With r²SCAN, we obtain for Mo1 N3 Ta2 (No. 174) a single-crystal elastic constant C33 of 596.4 GPa, a single-crystal elastic constant C44 of 155.2 GPa, a direction-averaged Drude plasma frequency of 4.074 eV, an in-plane Drude plasma frequency of 4.162 eV, an intraband plasma energy for polarisation parallel to the c axis of 3.893 eV and a mean ρ_0 × λ over crystal directions of 12.79 10⁻¹⁶ Ω m².
With GGA-PBEsol, we obtain for In2 N1 P1 (No. 160) a single-crystal elastic constant C33 of 171.5 GPa, a single-crystal elastic constant C44 of 27.68 GPa, a ν_H of 0.339, an empirical-model Hv of 4.722 GPa, a longitudinal wave velocity of the polycrystalline aggregate of 4.758 km/s and a v_t (polycrystal) of 2.351 km/s.
Calculations on Li1 N1 O3 (No. 167) with GGA-PBEsol yield a single-crystal elastic constant C33 of 69.85 GPa, a single-crystal elastic constant C44 of 20.94 GPa, a ν_H of 0.232, a longitudinal wave velocity of the polycrystalline aggregate of 5.821 km/s, a v_t (polycrystal) of 3.439 km/s and a θ_D from elastic constants of 536.5 K.
With GGA-PBEsol, we obtain for Be1 Hf3 (No. 194) a single-crystal elastic constant C33 of 149.2 GPa, a single-crystal elastic constant C44 of 54.41 GPa, a maximum phonon frequency at Γ (simulation cell) of 349.5 cm-1, an enthalpy of mixing ΔH_mix with respect to pure P63/mmc beryllium and P63/mmc hafnium of 109.3 meV per atom, a ν_H of 0.326 and a longitudinal wave velocity of the polycrystalline aggregate of 3.675 km/s.
With GGA-PBEsol, we obtain for As2 B1 Ga1 (No. 160) a single-crystal elastic constant C33 of 227.3 GPa, a single-crystal elastic constant C44 of 58.53 GPa, a ν_H of 0.217, an empirical-model Hv of 9.774 GPa, a longitudinal wave velocity of the polycrystalline aggregate of 5.801 km/s and a v_t (polycrystal) of 3.488 km/s.
With GGA-PBEsol, we obtain for Ge1 Pd2 Si1 (No. 123) a single-crystal elastic constant C33 of 124.2 GPa, a single-crystal elastic constant C44 of 1.66 GPa, a direction-averaged Drude plasma frequency of 6.830 eV, an in-plane Drude plasma frequency of 6.718 eV, an intraband plasma energy for polarisation parallel to the c axis of 7.050 eV and a mean ρ_0 × λ over crystal directions of 8.278 10⁻¹⁶ Ω m².
Calculations on Ba1 F6 Si1 (No. 166) with r²SCAN yield a single-crystal elastic constant C33 of 139.4 GPa, a single-crystal elastic constant C44 of 18.56 GPa, a ν_H of 0.301, a longitudinal wave velocity of the polycrystalline aggregate of 4.829 km/s and a θ_D from elastic constants of 364.7 K.
With GGA-PBEsol, we obtain for Al2 Ga1 N4 Sc1 (No. 99) (ε_[001] = +2%, uniaxial) a single-crystal elastic constant C33 of 303.8 GPa, a single-crystal elastic constant C44 of 205.4 GPa, an energy difference ΔE with respect to the unstrained lattice of 3.155 meV per atom, a uniaxial tensile stress (negative in compression) of 5.292 GPa, a ν_H of 0.199 and a longitudinal wave velocity of the polycrystalline aggregate of 9.417 km/s.
With GGA-PBEsol, we obtain for C2 Ge1 Zr1 (No. 160) a single-crystal elastic constant C33 of 314.9 GPa, a single-crystal elastic constant C44 of 11.01 GPa and a ν_H of 0.373.
With r²SCAN, we obtain for Al1 Ga1 N2 (No. 123) a single-crystal elastic constant C33 of 409.8 GPa and a single-crystal elastic constant C44 of 277.1 GPa.
Calculations on Ag1 In2 Ni3 (No. 187) with GGA-PBEsol yield a single-crystal elastic constant C33 of 214.2 GPa, a single-crystal elastic constant C44 of 40.00 GPa, a direction-averaged Drude plasma frequency of 4.106 eV, an in-plane Drude plasma frequency of 3.746 eV, an intraband plasma energy for polarisation parallel to the c axis of 4.745 eV and a mean ρ_0 × λ over crystal directions of 13.43 10⁻¹⁶ Ω m².
Calculations on C1 N2 Ti2 V1 (No. 107) with GGA-PBEsol yield a single-crystal elastic constant C33 of 636.6 GPa, a single-crystal elastic constant C44 of 180.6 GPa, a direction-averaged Drude plasma frequency of 5.591 eV, an in-plane Drude plasma frequency of 6.395 eV, an intraband plasma energy for polarisation parallel to the c axis of 3.464 eV and a mean ρ_0 × λ over crystal directions of 7.987 10⁻¹⁶ Ω m².
With LDA, we obtain for As1 Ga1 In1 P1 (No. 160) a single-crystal elastic constant C33 of 143.0 GPa, a single-crystal elastic constant C44 of 33.80 GPa, a ν_H of 0.278, an empirical-model Hv of 5.799 GPa, a longitudinal wave velocity of the polycrystalline aggregate of 4.930 km/s and a v_t (polycrystal) of 2.734 km/s.
Calculations on N1 Ta1 V1 (No. 129) with r²SCAN yield a single-crystal elastic constant C33 of 450.9 GPa, a single-crystal elastic constant C44 of 129.6 GPa, a ν_H of 0.274, a longitudinal wave velocity of the polycrystalline aggregate of 6.562 km/s, a v_t (polycrystal) of 3.661 km/s and a θ_D from elastic constants of 537.1 K.
Calculations on LiAlTe2 (I-42d) with GGA-PBEsol yield a single-crystal elastic constant C33 of 40.63 GPa, a single-crystal elastic constant C44 of 18.46 GPa, a maximum phonon frequency at Γ (simulation cell) of 335.9 cm-1, a ν_H of 0.319, a longitudinal wave velocity of the polycrystalline aggregate of 3.374 km/s and a v_t (polycrystal) of 1.740 km/s.
Calculations on K1 O2 Y1 (No. 166) (lattice parameters set to KLaO2 values) with GGA-PBEsol yield a single-crystal elastic constant C33 of 82.11 GPa, a single-crystal elastic constant C44 of 24.41 GPa, a ν_H of 0.170, a longitudinal wave velocity of the polycrystalline aggregate of 5.016 km/s, a v_t (polycrystal) of 3.163 km/s and a θ_D from elastic constants of 394.0 K.
Calculations on S1 Te1 Zn2 (No. 115) ((001) plane strained biaxially by -1.5%) with GGA-PBEsol yield a single-crystal elastic constant C33 of 92.51 GPa, a single-crystal elastic constant C44 of 35.48 GPa, an energy difference ΔE with respect to the unstrained lattice of 3.077 meV per atom, a mean in-plane stress σ_∥ (positive = tensile) of -1.248 GPa, a ν_H of 0.317 and a longitudinal wave velocity of the polycrystalline aggregate of 4.434 km/s.
With GGA-PBEsol, we obtain for hexagonal CdSe a single-crystal elastic constant C33 of 82.36 GPa, a single-crystal elastic constant C44 of 12.69 GPa, a ν_H of 0.370, a longitudinal wave velocity of the polycrystalline aggregate of 3.575 km/s, a v_t (polycrystal) of 1.623 km/s and a θ_D from elastic constants of 178.8 K. As measured, it has a C33 of 81.7 GPa (hexagonal, 298 K, ultrasound), a C44 of 13.15 GPa (wurtzite, single crystal, 298 K, adiabatic), a Poisson's ratio of 0.37, a longitudinal speed of sound of 3.86 km/s (single crystal, 300 K, piezoelectrically active mode), a transverse speed of sound of 1.54 km/s (single crystal, 300 K, piezoelectrically active shear mode) and a Debye temperature of 182 K.
Calculations on stishovite (SiO2) with GGA-PBEsol yield a single-crystal elastic constant C33 of 716.2 GPa, a single-crystal elastic constant C44 of 241.5 GPa, a ν_H of 0.210, a longitudinal wave velocity of the polycrystalline aggregate of 11.68 km/s, a v_t (polycrystal) of 7.073 km/s and a θ_D from elastic constants of 1170 K. When it is measured, the C33 is 776 GPa (stishovite (rutile structure), 298 K), the C44 is 252 GPa (stishovite (rutile structure), 298 K), the Poisson's ratio is 0.217 (stishovite), the longitudinal speed of sound is 11.78 km/s (stishovite, polycrystal, 298 K, ultrasonic interferometry), the transverse speed of sound is 6.898 km/s (stishovite, 298 K, ultrasonic pulse) and the Debye temperature is 1183 K (single crystal, from elastic constants, mean sound speed from measured single-crystal elastic constants).
Calculations on C1 N3 Nb4 (No. 123) with GGA-PBEsol yield a single-crystal elastic constant C33 of 724.5 GPa, a single-crystal elastic constant C44 of 108.6 GPa, a ν_H of 0.282, a longitudinal wave velocity of the polycrystalline aggregate of 8.167 km/s, a v_t (polycrystal) of 4.502 km/s and a θ_D from elastic constants of 679.2 K.
With GGA-PBEsol, we obtain for Pt1 S1 (No. 131) (ε_[001] = +1%, uniaxial) a single-crystal elastic constant C33 of 326.9 GPa, a single-crystal elastic constant C44 of 31.26 GPa, an energy difference ΔE with respect to the unstrained lattice of 1.045 meV per atom, a uniaxial tensile stress (negative in compression) of 1.884 GPa, a ν_H of 0.391 and a longitudinal wave velocity of the polycrystalline aggregate of 4.337 km/s.
With GGA-PBEsol, we obtain for Al1 N3 Sc2 (No. 164) a single-crystal elastic constant C33 of 485.4 GPa, a single-crystal elastic constant C44 of 149.6 GPa, a ν_H of 0.213, a longitudinal wave velocity of the polycrystalline aggregate of 10.09 km/s, a v_t (polycrystal) of 6.096 km/s and a θ_D from elastic constants of 925.4 K.
Calculations on Ge1 N2 Zn1 (No. 166) ((0001) plane strained biaxially by +1%) with GGA-PBEsol yield a single-crystal elastic constant C33 of 401.7 GPa, a single-crystal elastic constant C44 of 50.39 GPa, an energy difference ΔE with respect to the unstrained lattice of 2.635 meV per atom, a mean in-plane stress σ_∥ (positive = tensile) of 5.085 GPa, a ν_H of 0.298 and a longitudinal wave velocity of the polycrystalline aggregate of 6.749 km/s.
Calculations on 2H-SnS2 (No. 164) ((0001) plane strained biaxially by +0.8%) with PBE+D3(BJ) yield a single-crystal elastic constant C33 of 29.94 GPa, a single-crystal elastic constant C44 of 12.12 GPa, an energy difference ΔE with respect to the unstrained lattice of 1.168 meV per atom, a mean in-plane stress σ_∥ (positive = tensile) of 1.121 GPa and a ν_H of 0.230. Experiment gives unstrained SnS2 (2H (also labelled 1T), trigonal berndtite, P-3m1) a C33 of 39 GPa (single crystal, 295 K, rho*v_L^2 from time-domain Brillouin scattering velocity).